DFT results

When Nb5Si4 (space group P6_3/mcm, No. 193) is calculated with r2SCAN, the energy above hull is 70 meV/atom, the cohesive energy is 6.27 eV/atom, the states at Fermi level is 0.44 per eV per atom, the unenhanced Sommerfeld coefficient is 9.45 mJ/(mol K²) and the density is 6.79 g/cm³.
When Sc10B2Br15 (space group P-1, No. 2) is calculated with r2SCAN, the energy above hull is 0.0 meV/atom, the cohesive energy is 4.35 eV/atom, the states at Fermi level is 0.29 per eV per atom, the unenhanced Sommerfeld coefficient is 18.4 mJ/(mol K²) and the density is 4.15 g/cm³.
We ran r2SCAN on RuCoVMg (space group F-43m, No. 216) and found that its energy above hull is 104 meV/atom, its cohesive energy is 4.45 eV/atom, its states at Fermi level is 0.19 per eV per atom, its unenhanced Sommerfeld coefficient is 1.76 mJ/(mol K²) and its density is 7.53 g/cm³.
When RhCr2N (space group P-6m2, No. 187) is calculated with r2SCAN, the energy above hull is 92 meV/atom, the cohesive energy is 4.72 eV/atom, the states at Fermi level is 0.66 per eV per atom, the unenhanced Sommerfeld coefficient is 6.20 mJ/(mol K²) and the density is 8.20 g/cm³.
We ran r2SCAN on Ga9Ni4Mg11 (space group Cmmm, No. 65) and found that its energy above hull is 92 meV/atom, its cohesive energy is 2.81 eV/atom, its states at Fermi level is 0.37 per eV per atom, its unenhanced Sommerfeld coefficient is 20.9 mJ/(mol K²) and its density is 4.57 g/cm³.
When MgBi2O5 (space group Cmcm, No. 63) is calculated with r2SCAN, the energy above hull is 135 meV/atom, the cohesive energy is 4.00 eV/atom, the states at Fermi level is 0.28 per eV per atom, the unenhanced Sommerfeld coefficient is 5.36 mJ/(mol K²), the density is 7.02 g/cm³ and the formation energy with spin-orbit coupling is -1.318 eV/atom.
When AlPd6Mn (space group P4/mmm, No. 123) is calculated with r2SCAN, the energy above hull is 27 meV/atom, the cohesive energy is 4.41 eV/atom, the states at Fermi level is 0.80 per eV per atom, the unenhanced Sommerfeld coefficient is 15.12 mJ/(mol K²) and the density is 10.2 g/cm³.
When Y8C3OS4 (space group R-3m, No. 166) is calculated with r2SCAN, the energy above hull is 11 meV/atom, the cohesive energy is 6.26 eV/atom, the states at Fermi level is 0.21 per eV per atom, the unenhanced Sommerfeld coefficient is 7.8 mJ/(mol K²) and the density is 4.99 g/cm³.
We ran r2SCAN on Ni2MgLaAs2 (space group P-3m1, No. 164) and found that its energy above hull is 37 meV/atom, its cohesive energy is 4.30 eV/atom, its states at Fermi level is 0.48 per eV per atom, its unenhanced Sommerfeld coefficient is 6.84 mJ/(mol K²) and its density is 6.88 g/cm³.
When BiMg7 (space group P-6m2, No. 187) is calculated with r2SCAN, the energy above hull is 67 meV/atom, the cohesive energy is 1.82 eV/atom, the states at Fermi level is 0.38 per eV per atom, the unenhanced Sommerfeld coefficient is 7.12 mJ/(mol K²), the density is 3.37 g/cm³ and the formation energy with spin-orbit coupling is -0.023 eV/atom.
Measurements on FeB4 (Pnnm) find a Sommerfeld coefficient of 10.2 mJ/(mol K²) (from the specific heat). When iron tetraboride (FeB4) (space group Pnnm, No. 58) is calculated with r2SCAN, the energy above hull is 14 meV/atom, the cohesive energy is 5.98 eV/atom, the states at Fermi level is 0.29 per eV per atom, the unenhanced Sommerfeld coefficient is 3.40 mJ/(mol K²) and the density is 4.63 g/cm³.
We ran r2SCAN on PdTi3C (space group Imma, No. 74) and found that its energy above hull is 0.0 meV/atom, its cohesive energy is 5.85 eV/atom, its states at Fermi level is 0.41 per eV per atom, its unenhanced Sommerfeld coefficient is 4.85 mJ/(mol K²) and its density is 6.12 g/cm³.
When PdNb6Ta5 (space group Immm, No. 71) is calculated with r2SCAN, the energy above hull is 37 meV/atom, the cohesive energy is 6.92 eV/atom, the states at Fermi level is 0.97 per eV per atom, the unenhanced Sommerfeld coefficient is 27.4 mJ/(mol K²), the density is 12.24 g/cm³ and the formation energy with spin-orbit coupling is -0.048 eV/atom.
When Co2La3Ge3 (space group Cmcm, No. 63) is calculated with r2SCAN, the energy above hull is 98 meV/atom, the cohesive energy is 4.72 eV/atom, the states at Fermi level is 0.42 per eV per atom, the unenhanced Sommerfeld coefficient is 7.84 mJ/(mol K²) and the density is 6.90 g/cm³.
When Sn2GaY6 (space group P-62m, No. 189) is calculated with r2SCAN, the energy above hull is 0.0 meV/atom, the cohesive energy is 4.49 eV/atom, the states at Fermi level is 0.41 per eV per atom, the unenhanced Sommerfeld coefficient is 8.82 mJ/(mol K²), the density is 5.47 g/cm³ and the formation energy with spin-orbit coupling is -0.708 eV/atom.
We ran r2SCAN+rVV10 on Mo6CuSe6 (space group C2/m, No. 12) and found that its energy above hull is 83 meV/atom, its cohesive energy is 4.77 eV/atom, its states at Fermi level is 0.38 per eV per atom, its unenhanced Sommerfeld coefficient is 11.7 mJ/(mol K²) and its density is 6.79 g/cm³.
We ran r2SCAN on Ca2ZrPt3Si4 (space group P-4m2) and found that its energy above hull is 108 meV/atom, its cohesive energy is 5.49 eV/atom, its states at Fermi level is 0.34 per eV per atom, its unenhanced Sommerfeld coefficient is 8.1 mJ/(mol K²), its density is 7.80 g/cm³ and its formation energy with spin-orbit coupling is -0.926 eV/atom.
We ran r2SCAN on Ba2Pt4Sn3Bi (space group P-4m2) and found that its energy above hull is 21 meV/atom, its cohesive energy is 4.70 eV/atom, its states at Fermi level is 0.53 per eV per atom, its unenhanced Sommerfeld coefficient is 12.4 mJ/(mol K²), its density is 10.82 g/cm³ and its formation energy with spin-orbit coupling is -0.764 eV/atom.
We ran r2SCAN on Ti12In3Sn (space group Pmmm) and found that its energy above hull is 14 meV/atom, its cohesive energy is 4.39 eV/atom, its states at Fermi level is 0.92 per eV per atom, its unenhanced Sommerfeld coefficient is 34.7 mJ/(mol K²) and its density is 5.86 g/cm³.
We ran r2SCAN+U+rVV10 on MnAgTlBr5 (space group C2/c, No. 15) and found that its energy above hull is 95 meV/atom, its states at Fermi level is 0.28 per eV per atom, its unenhanced Sommerfeld coefficient is 5.28 mJ/(mol K²), its density is 5.27 g/cm³ and its formation energy with spin-orbit coupling is -0.734 eV/atom.
We ran r2SCAN on BiPd4Ca2Sb3 (space group P-4m2, No. 115) and found that its energy above hull is 44 meV/atom, its cohesive energy is 3.76 eV/atom, its states at Fermi level is 0.37 per eV per atom, its unenhanced Sommerfeld coefficient is 8.6 mJ/(mol K²), its density is 7.75 g/cm³ and its formation energy with spin-orbit coupling is -0.694 eV/atom.
We ran r2SCAN on Al5IrZr (space group P4/mmm, No. 123) and found that its energy above hull is 20 meV/atom, its cohesive energy is 5.09 eV/atom, its states at Fermi level is 0.31 per eV per atom, its unenhanced Sommerfeld coefficient is 5.18 mJ/(mol K²), its density is 5.84 g/cm³ and its formation energy with spin-orbit coupling is -0.685 eV/atom.
When GaRhLaCa (space group Amm2, No. 38) is calculated with r2SCAN, the energy above hull is 37 meV/atom, the cohesive energy is 4.22 eV/atom, the states at Fermi level is 0.67 per eV per atom, the unenhanced Sommerfeld coefficient is 6.28 mJ/(mol K²) and the density is 5.87 g/cm³.
We ran r2SCAN on Al4IrRhSc2 (space group Amm2, No. 38) and found that its energy above hull is 70 meV/atom, its cohesive energy is 5.26 eV/atom, its states at Fermi level is 0.58 per eV per atom, its unenhanced Sommerfeld coefficient is 10.88 mJ/(mol K²), its density is 5.98 g/cm³ and its formation energy with spin-orbit coupling is -0.881 eV/atom.
We ran r2SCAN on Sc6Ni18Si11 (space group Immm) and found that its energy above hull is 0.0 meV/atom, its cohesive energy is 5.32 eV/atom, its states at Fermi level is 0.39 per eV per atom, its unenhanced Sommerfeld coefficient is 31.9 mJ/(mol K²) and its density is 6.30 g/cm³.
We ran r2SCAN on Pt3Ge (space group C2/m, No. 12) and found that its energy above hull is 3 meV/atom, its cohesive energy is 5.55 eV/atom, its states at Fermi level is 0.18 per eV per atom, its unenhanced Sommerfeld coefficient is 1.68 mJ/(mol K²), its density is 17.77 g/cm³ and its formation energy with spin-orbit coupling is -0.282 eV/atom.
When Bi2RhCa3 (space group Pnma, No. 62) is calculated with r2SCAN+rVV10, the energy above hull is 40 meV/atom, the cohesive energy is 3.77 eV/atom, the states at Fermi level is 0.33 per eV per atom, the unenhanced Sommerfeld coefficient is 4.62 mJ/(mol K²), the density is 6.25 g/cm³ and the formation energy with spin-orbit coupling is -0.822 eV/atom.
We ran r2SCAN on ZnMn4Zr5 (space group P4/mmm, No. 123) and found that its energy above hull is 105 meV/atom, its cohesive energy is 4.35 eV/atom, its states at Fermi level is 0.63 per eV per atom, its unenhanced Sommerfeld coefficient is 14.9 mJ/(mol K²) and its density is 6.53 g/cm³.
We ran r2SCAN on Ga2LaSb (space group P4/mmm, No. 123) and found that its energy above hull is 192 meV/atom, its cohesive energy is 3.64 eV/atom, its states at Fermi level is 0.34 per eV per atom, its unenhanced Sommerfeld coefficient is 3.20 mJ/(mol K²), its density is 6.85 g/cm³ and its formation energy with spin-orbit coupling is -0.600 eV/atom.
When Cu3AgLi4F12 (space group Im-3, No. 204) is calculated with r2SCAN, the energy above hull is 19 meV/atom, the cohesive energy is 3.85 eV/atom, the states at Fermi level is 0.61 per eV per atom, the unenhanced Sommerfeld coefficient is 28.8 mJ/(mol K²) and the density is 4.59 g/cm³.
When Sr2MgAg3Zn4 (space group P-4m2) is calculated with r2SCAN, the energy above hull is 65 meV/atom, the cohesive energy is 2.17 eV/atom, the states at Fermi level is 0.56 per eV per atom, the unenhanced Sommerfeld coefficient is 13.2 mJ/(mol K²) and the density is 5.91 g/cm³.
When NbAmCrSrO6 (space group F-43m, No. 216) is calculated with r2SCAN+U, the energy above hull is 21 meV/atom, the states at Fermi level is 0.08 per eV per atom, the unenhanced Sommerfeld coefficient is 1.9 mJ/(mol K²), the density is 7.71 g/cm³ and the formation energy with spin-orbit coupling is -3.039 eV/atom.